DFT results

We ran r2SCAN+rVV10 shifted to the HSE06 gap on ZnNa₂GeSe₄ (I4̄) and found that its RI at 589 nm (polarization ⊥ c) is 2.51 and its index of refraction along c at a wavelength of 589 nm is 2.42.
We ran DFT (PBEsol) on cesium vanadium nitride (CsVN₂) (Fd3̄m) and found that its lowest zone-center optical phonon frequency (negative if imaginary) is 80.87 cm-1.
When potassium lead uranium selenide (K₂PbUSe₄) (P2/m) is calculated with r2SCAN+rVV10, the electron density-of-states effective mass is 4.3 m_0, the NC (300 K) is 2.3e+20 cm⁻³, the splitting between the lowest CB and the next like-spin CB is 0.13 eV, the valence-band hole effective mass is 2.1 m_0, the mdh* is 4.7 m_0 and the effective density of states in the valence band at 300 K is 2.6e+20 cm⁻³.
When an atomically thin sheet of NiCO₅ (P1) (1-layer-thick film) is calculated with rVV10, the cleaving energy is 0.29 J m-2.
When CuAgBa₂Te₂F₂ (P4̄m2) is calculated with DFT (PBEsol), the electron effective mass is 0.33 m_0.
We ran r2SCAN+U on RbAg2FeV2O8 (P-3) and found that its mean phonon frequency ⟨ω⟩ for Rb atoms is 85 cm-1, its mean phonon frequency ⟨ω⟩ for Ag atoms is 82 cm-1, its mean phonon frequency ⟨ω⟩ for Fe atoms is 231 cm-1, its mean phonon frequency ⟨ω⟩ for V atoms is 406 cm-1 and its mean phonon frequency ⟨ω⟩ for O atoms is 411 cm-1.
We ran r2SCAN meta-GGA on scandium antimonide (Sc₂Sb) (P4/nmm) and found that its reflectivity for light of wavelength 450 nm is 38 %, its reflectivity for light of wavelength 550 nm is 33 %, its reflectivity for light of wavelength 633 nm is 44 % and its reflectivity for light of wavelength 650 nm is 45 %.
When NbC (100)/ML GeSe is calculated with r2SCAN+rVV10, the unrelaxed work of adhesion is 0.801 J m-2, the interfacial separation d_int is 2.97 Å, the contact work function is 3.70 eV and the E_vac(with sheet) − E_vac(without sheet) is 0.220 eV.
We ran r2SCAN meta-GGA on GaCrS3 (Pnma) and found that its energy above the convex hull is 0.0 meV/atom, its E_coh is 3.99 eV atom⁻¹ and its crystal density is 3.47 g/cc.
When MnPd4Au4 (I4/mmm) is calculated with phonons alone in PBEsol, with the spins held in order, at 300 K, the electronic mean free path ℓ (300 K, phonon scattering only) is 48.8 nm and the ρph(300 K) is 2.60 μΩ·cm.
We ran r2SCAN+rVV10 on silver technetium chloride (Ag₃TcCl₇) (Cm) and found that its Néel point is 37 K, its magnetic transition temperature from mean-field theory (MFT) is 51 K, its ΘCW is -52 K, its magnon bandwidth is 9.2 meV and its maximum magnon velocity is 5.5 km/s.
We ran DFT (PBEsol) on Ag₃PS₄ (Pmn2₁) (+1% biaxial strain in (100), no Poisson relaxation) and found that its lowest zone-center optical phonon frequency (negative if imaginary) is 33.01 cm-1.
We ran Meep, on r2SCAN on scandium osmium boride (Sc₂Os₅B₄) (Pbam) and found that its wire-grid extinction ratio (ER) at λ = 365 nm is 50.6 dB and its pass-axis transmittance of the wire grid at 365 nm is 57 %.
We ran DFT (PBEsol) on strontium bismuth hafnium oxide (SrBi₂HfO₆) (R3) (at a pressure of 6 GPa) and found that its lowest zone-center optical phonon frequency (negative if imaginary) is 93.93 cm-1.
When FeVO4·H2O (P-1) is calculated with r2SCAN+U, the NN O–H separation is 0.97 Å, the NN V–O separation is 1.67 Å and the NN Fe–O separation is 1.95 Å.
We ran r2SCAN+U on strontium iron rhodium oxide (Sr₃FeRhO₆) (R3̄c) and found that its √⟨u_c²⟩ of Sr at 298 K is 0.077 Å, its root-mean-square displacement of strontium perpendicular to the c axis at 298 K is 0.072 Å, its √⟨u_c²⟩ of Fe at 298 K is 0.065 Å, its root-mean-square displacement of iron perpendicular to the c axis at 298 K is 0.068 Å, its √⟨u_c²⟩ of Rh at 298 K is 0.052 Å and its root-mean-square displacement of rhodium perpendicular to the c axis at 298 K is 0.056 Å.
We ran r2SCAN meta-GGA on an interstitial C atom (Cᵢ) in non-crystalline ZrO₂ (averaged over sites) (remark: the same calculation in HSE06 failed its lab check; a learned potential made the glass) and found that its (−4/−2) level relative to the valence band maximum is 3.21 eV, its (−1/+2) level relative to the valence band maximum is 2.86 eV, its (−2/+2) level relative to the valence band maximum is 2.84 eV and its (−4/+2) level relative to the valence band maximum is 2.96 eV.
We ran r2SCAN meta-GGA on La2Rh5Cu2In (P4/mbm) and found that its computed Eg is 0.00 eV.
When the interface of AlₓGa₁₋ₓAs (x = 0.625) with InₓAl₁₋ₓP (x = 0.5) on a (001) GaAs substrate is calculated with HSE06+SOC, the computed Eg(Al₀.₆₂₅Ga₀.₃₇₅As) is 1.95 eV and the computed Eg(In₀.₅Al₀.₅P) is 2.20 eV.
We ran r2SCAN+rVV10 on non-crystalline Si₂₇.₆Al₆.₉O₆₅.₅ (remark: a learned potential made the glass) and found that its volumetric mass density is 2.31 g/cc.
When C12H10N2Te2 (P1) is calculated with DFT-LDA, the V/N is 10.7 Å3/atom.
In experiments on Co3Sn2S2 (R-3m), a = 5.366, c = 13.173 Å (powder X-ray diffraction). When cobalt tin sulfide (Co₃Sn₂S₂) (R3̄m) is calculated with vdW-DF-cx, the cell parameter a is 5.309 Å and the lattice constant c is 13.007 Å.
When cesium nickel fluoride (Cs₆Ni₅F₁₆) (Cmce) is calculated with r2SCAN+U, the maximum local magnetic moment is 1.73 Bohr magnetons, the magnetization is 0.00 T and the energy advantage of parallel spin alignment over the best alternative arrangement is -8 meV per magnetic atom.
We ran r2SCAN meta-GGA on magnesium silver antimonide (MgAg₄Sb₂) (R3̄m) and found that its interband imaginary permittivity ε″ at 3 eV is 19 and its interband imaginary permittivity ε″ at 5 eV is 4.8.
We ran r2SCAN meta-GGA on potassium thorium protactinium oxide (K₄ThPa₃O₁₂) (Im3̄m) and found that its V/N is 16.9 Å3/atom.
When yttrium molybdenum oxide (Y₂MoO₆) (C2/c) is calculated with r2SCAN meta-GGA, the depth of the electron polaron state below the conduction band minimum is 1.67 eV, the electron self-trapping energy is 0.76 eV and the energy gain from electron self-localization on a metal or metalloid atom is 0.76 eV.
We ran r2SCAN meta-GGA on amorphous molybdenum-tantalum-nickel (59 at.% Mo, 29 at.% Ta and 12 at.% Ni) (remark: a learned potential made the glass; some cells are partly ordered) and found that its harmonic vibrational heat capacity per unit mass at 500 K is 0.211 J g⁻¹ K⁻¹ and its harmonic vibrational heat capacity per unit mass at 600 K is 0.212 J g⁻¹ K⁻¹.
When ordered FeCoNiGa₀.₅Al₀.₅ (P4̄m2) is calculated with r2SCAN meta-GGA, the μ_Co is 1.73 Bohr magnetons, the μ_Ni is 0.70 Bohr magnetons and the μ_Al is -0.03 Bohr magnetons.
We ran the study of a defect (r2SCAN+rVV10, against HSE06's band edges) on an interstitial Fe atom (Feᵢ) in ordered Cd₀.₈₇₅Zn₀.₁₂₅Te (F4̄3m) and found that its formation energy of the defect with the Fermi level at mid-gap, under growth conditions that favour it is 2.04 eV and its interstitial formation energy at mid-gap (elemental reference) is 2.04 eV.
Experiment gives CaCO3 (R-3c) a bulk modulus of 74.8 GPa (calcite, isotropic polycrystal average). When calcite CaCO3 (R-3c) is calculated with r2SCAN+rVV10, the incompressibility is 87 GPa.
We ran PET-OMat-S (machine-learned potential) on FeIn₅ intermetallic (I4/mcm) and found that its heat of formation is 0.11 eV atom⁻¹.
When Ge₃As₂P (C2/m) is calculated with r2SCAN+rVV10, the E_exf is 19.0 meV/Å^2.